PBEsol+DMFT predicts that SrCaRu2Ge2 [No. 99] has an electronic heat capacity coefficient γ of 4.206 mJ/(mol K²).

PBEsol+DMFT gives Hf3MoAl2 [P-3m1] an electronic heat capacity coefficient γ of 3.090 mJ/(mol K²).

PBEsol+DMFT gives CoTi2Se4 [No. 12] an electronic heat capacity coefficient γ of 27.454 mJ/(mol K²).

PBEsol+DMFT gives Co5CuAl4 [No. 123] an electronic heat capacity coefficient γ of 20.77 mJ/(mol K²).

PBEsol+DMFT gives TiNbSi4 [C2/m] an electronic heat capacity coefficient γ of 7.092 mJ/(mol K²).

PBEsol+DMFT predicts that CoPt2Cu2(10-11) [No. 166] (t_film = 4.6 Å) has an electronic heat capacity coefficient γ of 117.75 mJ/(mol K²).

PBEsol+DMFT gives Pd2PtGe2 [No. 36] an electronic heat capacity coefficient γ of 4.550 mJ/(mol K²).

PBEsol+DMFT gives Ru3Al [No. 225] an electronic heat capacity coefficient γ of 21.500 mJ/(mol K²).

PBEsol+DMFT predicts that AuCoPd2As2 [No. 115] has an electronic heat capacity coefficient γ of 21.474 mJ/(mol K²).

PBEsol+DMFT gives IrCo3Ni [No. 44] (under biaxial strain of +2% in the (010) plane) an electronic heat capacity coefficient γ of 59.60 mJ/(mol K²).

In the lab, PdCoO2 (R-3m) at ambient pressure shows a Sommerfeld coefficient of 1.28 mJ/(mol K²). PBEsol+DMFT gives delafossite PdCoO2 [No. 166] (under an applied pressure of 10 GPa) an electronic heat capacity coefficient γ of 1.240 mJ/(mol K²).

PBEsol+DMFT predicts that PdAu [No. 221] (1/1 SL) has an electronic heat capacity coefficient γ of 2.924 mJ/(mol K²).

PBEsol+DMFT predicts that RhAg4 [No. 87] (-2.4% uniaxial strain parallel to [001]) has an electronic heat capacity coefficient γ of 6.355 mJ/(mol K²).

PBEsol+DMFT gives Zr3Ti2NbN6 [No. 156] an electronic heat capacity coefficient γ of 13.06 mJ/(mol K²).

PBEsol+DMFT predicts that Al2W3Ni [C2] (at 8 GPa) has an electronic heat capacity coefficient γ of 8.958 mJ/(mol K²).

PBEsol+DMFT predicts that RuRhCo [No. 156] has an electronic heat capacity coefficient γ of 27.498 mJ/(mol K²).